Simulation summary

crystal & symmetry & case & expt. & theory & remark & result \\
\hline
LuAgTe$_{2}$ & No. 113 & - & LuAgTe2 (trigonal, CuScS2 type, P3m1): density 8.06 g/cm³ (X-ray) & r2SCAN+rVV10 & - & energy above hull 5 meV/atom; cohesive energy 4.19 eV/atom; density 7.96 g/cm³; formation energy with spin-orbit coupling -0.984 eV/atom \\
Ga2Al4O9 & C2/m & - & - & an independent-particle absorption spectrum (r2SCAN, shifted to HSE06's gap) & - & calculated height of the onset of absorption above the band gap 0.17 eV; birefringence at 589 nm 0.016; refractive index at 589 nm 1.75 \\
AgAu3TeSe & Cm & - & - & r2SCAN+D3(BJ) & - & mean distance from Ag to its 6 nearest neighbours 2.823 Å; mean distance from Au to its 6 nearest neighbours 2.776 Å \\
Hf$_{2}$TiO$_{6}$ & No. 60 & temperature: 300, grain: 20 & - & DFT-r2SCAN & - & lattice thermal conductivity along c at 300 K by the Boltzmann equation in r2SCAN 4.49 W/(m K) \\
BaMnO$_{3}$ & No. 185 & - & - & r2SCAN+U and HSE06 & signs depend on the cell's orientation & piezoelectric strain coefficient (d15) -1.9 pC/N; piezoelectric strain coefficient (d31) -1.5 pC/N; piezoelectric strain coefficient (d33) -7.5 pC/N \\
rutile-type TaO$_{2}$ & - & - & - & vdW-DF-cx & - & lowest optical phonon at the zone centre (negative if imaginary) 87.76 cm⁻¹ \\
Hf$_{3}$IrPdIn$_{3}$ & No. 174 & - & - & SevenNet-l3i5 (machine-learned potential) & - & energy of formation -0.55 eV per atom \\
Li$_{3}$Ni(CO$_{3}$)(PO$_{4}$) & No. 11 & - & - & r2SCAN+U & - & mean Bader basin volume (Li) 3.3 Å³; mean Bader basin volume (Ni) 9.0 Å³; mean Bader basin volume (C) 3.4 Å³; mean Bader basin volume (P) 2.7 Å³; mean Bader basin volume (O) 14.8 Å³ \\
WMo$_{2}$Te$_{2}$Se$_{4}$ & No. 156 & - & - & r2SCAN+rVV10 & - & energy of formation -0.49 eV per atom \\
NbW & No. 65 & at 2.5 gigapascals & - & DFT-PBEsol & - & resistivity at 300 K 4.2 μΩ cm \\
ScIn$_{2}$AlN$_{4}$ & No. 156 & neutral scandium-on-indium antisite (Sc$_\text{In}$) (site 1 of 2), pure-element reservoirs, 32-atom supercell & - & DFT-HSE06 & doubtful: it includes the strain energy of another functional's geometry & defect formation energy -3.71 eV \\
KTa5O13 & Pbcm & - & - & DFT-HSE06 & - & calculated least direct gap 4.85 eV; calculated band gap with spin-orbit coupling 4.79 eV; calculated least direct gap with spin-orbit coupling 4.81 eV \\
B20 FeGe & No. 198 & - & ordered moment 1 μB (cubic B20, for Fe, quoted from earlier work) & DFT-r2SCAN & - & largest spin moment within a sphere 2.26 μB; mean spin splitting in the top 1 eV of filled states 0.081 eV; mean spin splitting in the bottom 1 eV of empty states 0.051 eV \\
anti-CdCl2-type Y$_{2}$C & - & dilute oxygen incorporated on the carbon sublattice (O$_\text{C}$) & - & r2SCAN+rVV10 & with a chemical potential of -1.28 eV for the replaced atom & heat of solution from its element -6.39 eV \\
BaMn(SeO4)2 & R-3 & at 300 K & - & r2SCAN+U & - & lattice thermal conductivity 1.9 W/(m K); isotopically pure lattice thermal conductivity 1.9 W/(m K); lattice thermal conductivity in 100 nm grains 1.6 W/(m K); lattice thermal diffusivity 0.85 mm²/s; isochoric heat capacity 2.19 MJ/(m³ K); heat capacity weighted anharmonic linewidth percent of frequency 3.3 \\
K$_{3}$MoCl$_{6}$ & No. 14 & - & - & r2SCAN+U+rVV10 & - & elastic constant (C46) -1.8 GPa \\